{"formula": "Mg4VO5", "sg": "R-3m", "xc": "r²SCAN+U", "largest atom-resolved magnetic moment [μB]": 2.16, "magnetic polarization J [T]": 0.00, "energy by which FM order is favored over the best competing order [meV per magnetic atom]": -325}
{"formula": "Ti2SbTe", "sg": "P-6m2", "xc": "r²SCAN+rVV10", "remark": "the magnetic order is undecided", "largest atom-resolved magnetic moment [μB]": 0.95, "magnetic polarization J [T]": 0.00, "magnitude of the spin polarization at the Fermi level [%]": 0.00, "energy by which FM order is favored over the best competing order [meV per magnetic atom]": -2}
{"formula": "NbMn2", "sg": "Fd-3m", "xc": "r²SCAN+rVV10", "largest atom-resolved magnetic moment [μB]": 2.48, "magnetic polarization J [T]": 0.00, "magnitude of the spin polarization at the Fermi level [%]": 0.00, "energy by which FM order is favored over the best competing order [meV per magnetic atom]": -45}
{"formula": "Mn3N", "sg": "P6322", "xc": "DFT-r2SCAN", "largest atom-resolved magnetic moment [μB]": 3.11, "magnetic polarization J [T]": 0.00, "magnitude of the spin polarization at the Fermi level [%]": 0.00, "energy by which FM order is favored over the best competing order [meV per magnetic atom]": -100}
{"formula": "RbCr3S5", "sg": "C2/m", "xc": "DFT-r2SCAN", "remark": "the magnetic order is undecided", "largest atom-resolved magnetic moment [μB]": 2.77, "magnetic polarization J [T]": 0.00, "energy by which FM order is favored over the best competing order [meV per magnetic atom]": -16}
{"formula": "Ni7O8", "sg": "C2/m", "xc": "r²SCAN+U", "largest atom-resolved magnetic moment [μB]": 1.66, "magnetic polarization J [T]": 0.00, "energy by which FM order is favored over the best competing order [meV per magnetic atom]": -50.6}
{"formula": "Mn5O8", "sg": "P4332", "experiment": "Mn5O8 (C2/m): ordered moment 2.4 μB (for Mn, 9 K, neutron powder diffraction)", "xc": "r²SCAN+U", "largest atom-resolved magnetic moment [μB]": 3.96, "magnetic polarization J [T]": 0.73, "energy by which FM order is favored over the best competing order [meV per magnetic atom]": -4}
{"formula": "Sc3TiMnP5", "sg": "P4/nmm", "xc": "r²SCAN+rVV10", "remark": "the magnetic order is undecided", "largest atom-resolved magnetic moment [μB]": 3.93, "magnetic polarization J [T]": 0.25, "magnitude of the spin polarization at the Fermi level [%]": 39, "energy by which FM order is favored over the best competing order [meV per magnetic atom]": 1}
{"formula": "marcasite-type NiSe2", "sg": "Pnnm", "xc": "r²SCAN+rVV10", "largest atom-resolved magnetic moment [μB]": 1.15, "magnetic polarization J [T]": 0.00, "energy by which FM order is favored over the best competing order [meV per magnetic atom]": -140.9}
{"formula": "CrMn3P4", "sg": "Pm", "xc": "DFT-r2SCAN", "largest atom-resolved magnetic moment [μB]": 2.97, "magnetic polarization J [T]": 0.00, "magnitude of the spin polarization at the Fermi level [%]": 0.00, "energy by which FM order is favored over the best competing order [meV per magnetic atom]": -15}
{"formula": "Sc4ZrN2", "sg": "I4/mmm", "xc": "DFT-r2SCAN", "largest atom-resolved magnetic moment [μB]": 0.43, "magnetic polarization J [T]": 0.00, "magnitude of the spin polarization at the Fermi level [%]": 0.00, "energy by which FM order is favored over the best competing order [meV per magnetic atom]": -20}
{"formula": "BaIrSi", "sg": "P4/nmm", "xc": "vdW-DF-cx", "largest atom-resolved magnetic moment [μB]": 0.05, "magnetic polarization J [T]": 0.04, "magnitude of the spin polarization at the Fermi level [%]": 29}
{"formula": "MnFe4Ga", "sg": "P-1", "xc": "DFT-r2SCAN", "largest atom-resolved magnetic moment [μB]": 3.43, "magnetic polarization J [T]": 2.15, "magnitude of the spin polarization at the Fermi level [%]": 42, "energy by which FM order is favored over the best competing order [meV per magnetic atom]": 59}
{"formula": "MnFeAl", "sg": "P63/mmc", "xc": "DFT-r2SCAN", "largest atom-resolved magnetic moment [μB]": 3.48, "magnetic polarization J [T]": 1.73, "magnitude of the spin polarization at the Fermi level [%]": 41, "energy by which FM order is favored over the best competing order [meV per magnetic atom]": 27}
{"formula": "MnAl3N4", "sg": "Pm", "xc": "DFT-r2SCAN", "largest atom-resolved magnetic moment [μB]": 3.25, "magnetic polarization J [T]": 0.54, "magnitude of the spin polarization at the Fermi level [%]": 100, "energy by which FM order is favored over the best competing order [meV per magnetic atom]": 22}
{"formula": "CrVO3", "sg": "P1", "xc": "r²SCAN+U", "remark": "the magnetic order is undecided", "largest atom-resolved magnetic moment [μB]": 2.44, "magnetic polarization J [T]": 0.23, "energy by which FM order is favored over the best competing order [meV per magnetic atom]": -21}
{"formula": "BaV4O6", "sg": "P4/mmm", "xc": "DFT-r2SCAN", "largest atom-resolved magnetic moment [μB]": 0.92, "magnetic polarization J [T]": 0.00, "magnitude of the spin polarization at the Fermi level [%]": 0.00}
{"formula": "V3Te2", "sg": "I4/mmm", "xc": "DFT-r2SCAN", "remark": "the magnetic order is undecided", "largest atom-resolved magnetic moment [μB]": 1.77, "magnetic polarization J [T]": 0.18, "magnitude of the spin polarization at the Fermi level [%]": 42, "energy by which FM order is favored over the best competing order [meV per magnetic atom]": -40}
{"formula": "Ti4MoNi3", "sg": "Im-3m", "xc": "DFT-r2SCAN", "remark": "the magnetic order is undecided", "largest atom-resolved magnetic moment [μB]": 0.26, "magnetic polarization J [T]": 0.14, "magnitude of the spin polarization at the Fermi level [%]": 23, "energy by which FM order is favored over the best competing order [meV per magnetic atom]": 2}
{"formula": "NaYVWO6", "sg": "P21", "xc": "r²SCANh", "largest atom-resolved magnetic moment [μB]": 2.01, "magnetic polarization J [T]": 0.00, "energy by which FM order is favored over the best competing order [meV per magnetic atom]": -38}
{"formula": "CeNiIn", "sg": "P-62m", "xc": "DFT-r2SCAN", "remark": "the magnetic order is undecided", "largest atom-resolved magnetic moment [μB]": 0.81, "magnetic polarization J [T]": 0.12, "magnitude of the spin polarization at the Fermi level [%]": 50, "energy by which FM order is favored over the best competing order [meV per magnetic atom]": 1}
{"formula": "Mg2Co5B4", "sg": "Fmmm", "xc": "DFT-r2SCAN", "remark": "the magnetic order is undecided", "largest atom-resolved magnetic moment [μB]": 0.56, "magnetic polarization J [T]": 0.09, "magnitude of the spin polarization at the Fermi level [%]": 56, "energy by which FM order is favored over the best competing order [meV per magnetic atom]": 0.0}
{"formula": "Ca4Ti4O11", "sg": "P1", "xc": "DFT-r2SCAN", "largest atom-resolved magnetic moment [μB]": 0.30, "magnetic polarization J [T]": 0.10, "magnitude of the spin polarization at the Fermi level [%]": 75, "energy by which FM order is favored over the best competing order [meV per magnetic atom]": 20}
{"formula": "Cr2ZnGe", "sg": "Cmcm", "xc": "DFT-r2SCAN", "largest atom-resolved magnetic moment [μB]": 3.37, "magnetic polarization J [T]": 0.00, "magnitude of the spin polarization at the Fermi level [%]": 0.00, "energy by which FM order is favored over the best competing order [meV per magnetic atom]": -256.2}
{"formula": "Co4Pd6Pt4Be", "sg": "I4/mmm", "xc": "DFT-PBEsol", "remark": "the magnetic order is undecided", "largest atom-resolved magnetic moment [μB]": 1.87, "magnetic polarization J [T]": 0.00, "magnitude of the spin polarization at the Fermi level [%]": 0.00, "energy by which FM order is favored over the best competing order [meV per magnetic atom]": 0.0}
{"formula": "Fe2Rh5Si", "sg": "Pbam", "xc": "DFT-r2SCAN", "largest atom-resolved magnetic moment [μB]": 3.41, "magnetic polarization J [T]": 1.08, "magnitude of the spin polarization at the Fermi level [%]": 11, "energy by which FM order is favored over the best competing order [meV per magnetic atom]": 66}
{"formula": "ScFeAs2", "sg": "P3m1", "xc": "DFT-r2SCAN", "largest atom-resolved magnetic moment [μB]": 3.20, "magnetic polarization J [T]": 0.00, "magnitude of the spin polarization at the Fermi level [%]": 0.00, "energy by which FM order is favored over the best competing order [meV per magnetic atom]": -254}
{"formula": "Li2VF6", "sg": "P42/mnm", "xc": "r²SCAN+U", "remark": "the magnetic order is undecided", "largest atom-resolved magnetic moment [μB]": 0.78, "magnetic polarization J [T]": 0.13, "energy by which FM order is favored over the best competing order [meV per magnetic atom]": 0.0}
{"formula": "NaLi4Sc6Cr3O6(CO3)10", "sg": "P1", "xc": "DFT-r2SCAN", "largest atom-resolved magnetic moment [μB]": 2.31, "magnetic polarization J [T]": 0.00, "energy by which FM order is favored over the best competing order [meV per magnetic atom]": -168}
{"formula": "MnPd12Cu6", "sg": "R-3", "xc": "DFT-r2SCAN", "remark": "the magnetic order is undecided", "largest atom-resolved magnetic moment [μB]": 4.17, "magnetic polarization J [T]": 0.24, "magnitude of the spin polarization at the Fermi level [%]": 11, "energy by which FM order is favored over the best competing order [meV per magnetic atom]": -9}
{"formula": "Fe3Ni6Zn", "sg": "P21/m", "xc": "DFT-r2SCAN", "largest atom-resolved magnetic moment [μB]": 3.08, "magnetic polarization J [T]": 1.29, "magnitude of the spin polarization at the Fermi level [%]": 50, "energy by which FM order is favored over the best competing order [meV per magnetic atom]": 20}
{"formula": "MgPd6O8", "sg": "Fm-3m", "xc": "DFT-r2SCAN", "remark": "the magnetic order is undecided", "largest atom-resolved magnetic moment [μB]": 0.13, "magnetic polarization J [T]": 0.07, "magnitude of the spin polarization at the Fermi level [%]": 54, "energy by which FM order is favored over the best competing order [meV per magnetic atom]": 2}